DFT results

According to AM05, CoPt3 [Pm-3m] (spins parallel) has a net spin moment of 0.71 μ_B/atom. In the lab, Co0.25Pt0.75 (Pm-3m) shows a saturation moment per atom of 0.7 μB. According to r²SCAN, MgTiCoRh [F-43m] has a formation energy per atom of -0.46 eV atom⁻¹. According to r²SCAN, Ga2Ge2Te [I41/amd] has a formation energy per atom of -0.17 eV atom⁻¹. At the DFT-LDA level, Sr2Co2O5 [Ima2] shows a net spin moment of 0.02 μ_B/atom. At the r²SCAN+rVV10 level, NiGaS2 [I212121] shows a maximum local magnetic moment of 0.87 μ_B, a magnetisation μ_0M of 0.16 T, an abs((N_↑ − N_↓)/(N_↑ + N_↓)) at E_F of 100 % and an energetic preference for ferromagnetism over the lowest-lying alternative ordering of 4 meV per magnetic atom. According to r²SCAN with spin–orbit coupling, KMnCl3·2H2O [P-1] has a spin magnetisation of 0.33 T. At the r²SCAN+DMFT at 600 K with a fixed double counting, paramagnetic level, marcasite-type cobalt diselenide (double counting: fixed, kelvin: 600) shows a paramagnetic DMFT band gap of 0.0 eV. As measured, CoSe2 (Pa-3) has a band gap of 0 eV (a metal, no gap). According to PET-MAD-S 1.6 (machine-learned potential), Ba2CaMgCd2Bi2As2 [Cm] has a formation energy per atom of -0.90 eV atom⁻¹.